Simulation summary

compound  symmetry  system  theory  remark  result  measured
CsTiSe₂S  #2  -  r²SCAN+rVV10  -  electrons per atom (filled shells, S 3p) 4.7; band centre from the valence band top (filled shells, S 3p) -2.41 eV  -
ZrNi2  Fd-3m  -  vdW-DF-cx  -  volume 13 Å³/atom  volume 13.78 Å³/atom (diffraction)
HfCu₂  #191  -  DFT-r2SCAN  -  permittivity at 633 nm (ε1) -13; permittivity at 633 nm (ε2) 26  -
KCu₂MoBr₈  #2  -  r²SCAN+U+rVV10  -  mean spins with what they induce (Cu) 1 μB; mean spins with what they induce (Mo) 3 μB  -
MgZnGa₂  #62  -  DFT-r2SCAN  -  formation energy -0.1 eV/atom  -
gadolinium scandate (GdScO₃)  #62  -  DFT-r2SCAN  -  vibrational free energy (50 K) 60 meV/atom; vibrational free energy (100 K) 59 meV/atom; vibrational free energy (200 K) 49 meV/atom; vibrational free energy (298 K) 31 meV/atom; vibrational free energy (600 K) -60 meV/atom; vibrational free energy (1000 K) -236 meV/atom  -
TiV₅C₄  #12  -  DFT-r2SCAN  -  magnetisation 0.043 T; spin polarisation at Fermi level -8 %  -
La₄Zn₂GaAl  #166  -  DFT-r2SCAN  -  nearest neighbours (La–Zn) 3.22 Å; nearest neighbours (La–Ga) 3.23 Å; nearest neighbours (La–Al) 3.29 Å  -
TlPbYBr₆  #163  -  r²SCAN+rVV10  -  energy above hull 37 meV/atom; cohesive energy 3.57 eV/atom; density 4.90 g/cm³; formation energy with spin-orbit coupling -1.440 eV/atom  -
(111)-oriented chalcopyrite BeGeP₂ surface  -  -  DFT-r2SCAN  may be polar  surface energy 1.3 J/m2  -
Sc₂CuGa₃  #25  -  r²SCAN+rVV10  -  magnetic moment 0.0 μB/atom  -
InGa₂Te₂Se  #8  +3% (001) biaxial strain  PBEsol+D3(BJ)  -  theoretical band gap 0.9 eV  -
SrNiSi₂O₆  #15  for T = 600 K  r²SCAN+U  -  lattice thermal conductivity (a) 3.2 W/(m K); lattice thermal conductivity (b) 2.6 W/(m K); lattice thermal conductivity (c) 4.3 W/(m K)  -
EuFe₄Al₈  #139  -  DFT-r2SCAN  -  shear modulus 81.3 GPa; Young's modulus 194 GPa; Poisson ratio 0.19; density 5.06 g/cm³; hydrostatic bulk modulus 104 GPa; universal anisotropy index 0.33  -
LaYAsSb  R3m  -  DFT-r2SCAN  -  volume 30 Å³/atom  -
LaAuOSe  #100  -  DFT-r2SCAN  -  distance to the next valence band 0.00 eV  -
RbScS2  P63/mmc  -  PET-OMat-S (machine-learned potential)  -  lowest optical phonon at the zone centre (negative if imaginary) 56.23 cm⁻¹  -
Na3La3ZrTe8  R-3m  -  r²SCAN+rVV10  -  field gradient Vzz (Na) 0.045 ×10²¹ V/m²; field gradient's asymmetry (Na) 0.42; quadrupole coupling size (Na) 0.113 MHz; highest NQR line (Na) 0.058 MHz; field gradient Vzz (La) 2.60 ×10²¹ V/m²; field gradient's asymmetry (La) 0.02  -
Sn₂TeS  #166  -  r²SCAN+rVV10  -  elastic constant (C11) 92.9 GPa; elastic constant (C12) 28.8 GPa; elastic constant (C13) 39.3 GPa; elastic constant (C33) 73.3 GPa; elastic constant (C44) 49.8 GPa; elastic constant (C14) 20.3 GPa  -
Ba3PtO4  I4/mmm  -  DFT-r2SCAN  without LO-TO splitting  highest zone-center phonon 625 cm-1  -
bismuth metasilicate (Bi₂SiO₅)  #36  -  DFT-HSE06  -  lattice thermal conductivity along a at 300 K by the Boltzmann equation in HSE06 1.03 W/(m K); lattice thermal conductivity along b at 300 K by the Boltzmann equation in HSE06 1.53 W/(m K); lattice thermal conductivity along c at 300 K by the Boltzmann equation in HSE06 3.08 W/(m K); free path beyond which half of the heat is carried at 300 K by the Boltzmann equation in HSE06 4.3 nm; mean lattice thermal conductivity with one isotope of each element at 300 K by the Boltzmann equation in HSE06 1.89 W/(m K); share of the heat-carrying phonons' scattering that is by four-phonon collisions at 300 K by the Boltzmann equation in HSE06 22.4 %  -
Sr₄ZrTi₃O₁₂  #123  -  DFT-r2SCAN  -  energy above hull 34 meV/atom; cohesive energy 6.51 eV/atom; density 5.14 g/cm³  -
Zn8AlSi7Sb16  I-4  (112) surface  DFT-r2SCAN  -  surface energy 0.7 J/m2  -
La₆Sb₅S  #12  -  r²SCAN+rVV10  -  bulk modulus 60 GPa  -
Ca₃LaRh₈  #160  -  DFT-r2SCAN  -  mean Bader basin volume (Ca) 12.6 Å³; mean Bader basin volume (La) 19.8 Å³; mean Bader basin volume (Rh) 19.7 Å³  -
LaY₃Ti₄O₁₂  #6  -  r²SCAN+U  -  other spins edge below the valence band top 3.09 eV; other spins edge above the conduction band bottom 0.46 eV  -
Ta₅VMo₆  #71  -  DFT-r2SCAN  -  permittivity at 633 nm (ε1) -2.2; permittivity at 633 nm (ε2) 18  -
Ag2ZnAl3  P4/mmm  -  DFT-r2SCAN  -  unscreened plasma energy of free electrons 8.36 eV; least unscreened plasma energy over polarisations 7.56 eV; lowest plasmon 14.01 eV; plasmonic quality −ε1/ε2 at 633 nm 1.4; sunlight absorbed by an opaque piece 16 %; daylight through a 10 nm film 18 %  -
Li₂RuBr₆  #162  -  r²SCAN+rVV10  -  field gradient's asymmetry (Br) 0.26; quadrupole coupling size (Br) 265 MHz; highest NQR line (Br) 134 MHz  -
Cs₃AuSe  #11  -  r²SCAN+rVV10  -  nearest neighbours (Au–Au) 2.84 Å; nearest neighbours (Cs–Au) 3.41 Å; nearest neighbours (Cs–Se) 3.52 Å  -
Rh₃AgZn₄  #123  -  DFT-r2SCAN  -  absorption of a small sphere in water (400 to 700 nm) 19 μm²/μm³; absorption of a small sphere in water (700 to 1350 nm) 6.3 μm²/μm³  -
CuZnP2O7  C2  -  DFT-r2SCAN  -  volume 11 Å³/atom  -